Simulation summary

At the MACE-MPA-0 (machine-learned potential) level, RbAuI4O12 [C2] shows a formation energy of -0.7 eV/atom.
According to DFT-r2SCAN, a random alloy of Zn0.857Pb0.143Se [F-43m] (remark: The cell didn't keep the structure that is given, since its atoms moved up to 1.3 Å from their sites, so its values are those of a distorted form) has an avg. interatomic distance for bonded Zn–Se pairs of 2.47 Å and an avg. interatomic distance for bonded Pb–Se pairs of 2.91 Å.
At the DFT-r2SCAN level, Ti2FeNiPt2Ga2 [P-4m2] shows a mean atomic volume of 14 A^3/atom.
According to DFT-r2SCAN, the copper scandium tin sulfide CuScSnS4 [Imma] has a shear modulus of elasticity of 36.5 GPa, a Young's modulus (Y) of 95.0 GPa, a Poisson coefficient of 0.30, a ρ_calc of 4.14 g/cm³, a bulk modulus (K) of 79.6 GPa and a universal elastic anisotropy (A_U) of 0.40.
According to DFT-PBEsol, KCdClBr2 [P2_1/m] has a computed minimum direct band gap of 3.134 eV.
At the DFT-r2SCAN level, intermetallic IrSn [P2_1/c] shows a ρ_calc of 14.52 g/cm³, an average distance from each atom to its closest neighbor of 2.677 Å, a lattice parameter a of 5.092 Å, a unit cell dimension b of 5.041 Å, a c-axis length of 6.219 Å and an interaxial angle β in the conventional cell of 117.0 degrees.
At the r2SCAN+rVV10 level, β-As2Te3 [R-3m] shows a bulk modulus B of 34 GPa. When it is measured, the bulk modulus is 37 GPa (295 K, synchrotron powder XRD in a diamond anvil cell).
At the DFT-PBEsol level, Li2Si3O7 [Pbcm] (uniaxial strain ε = -1.6% along [100]) shows a conduction-band effective mass of 0.54 m_e.
According to DFT-HSE06, Ti on In's site in amorphous In2O3 (mean over sites) (remark: this method failed its lab check; a learned potential made the glass; only 1 of 6 sites gave a value) has a (+/0) CTL above the VBM of 3.05 eV and a (+/0) CTL below the CBM of -0.96 eV.
According to DFT-r2SCAN, ordered ScHf1.5Zr0.5 [C2/c] has a Sc 3d orbital occupancy per atom of 1.8, a normalized first moment of the occupied Sc 3d projected density of states about E_F of -1.14 eV, a Hf 5d orbital occupancy per atom of 3.1, a normalized first moment of the occupied Hf 5d projected density of states about E_F of -1.27 eV, a Zr 4d orbital occupancy per atom of 3.1 and a normalized first moment of the occupied Zr 4d projected density of states about E_F of -1.45 eV.
At the evGW0@r2SCAN level, the bismuth oxide Bi4O7 [P-1] (biaxial ε_∥ = -1%, (001) plane) shows a computed minimum direct band gap of 2.651 eV. In the lab, unstrained Bi4O7 (P-1) shows a band gap of 1.89 eV (optical gap quoted from earlier work).
At the DFT-HSE06 level, the (11-20) surface of Zn3GaAlSe6 [R3] (ending in Zn2Se2 (out of Zn2Se3) over GaAlSe3, from the bulk band edges) shows a surface electron affinity χ of 3.8 eV.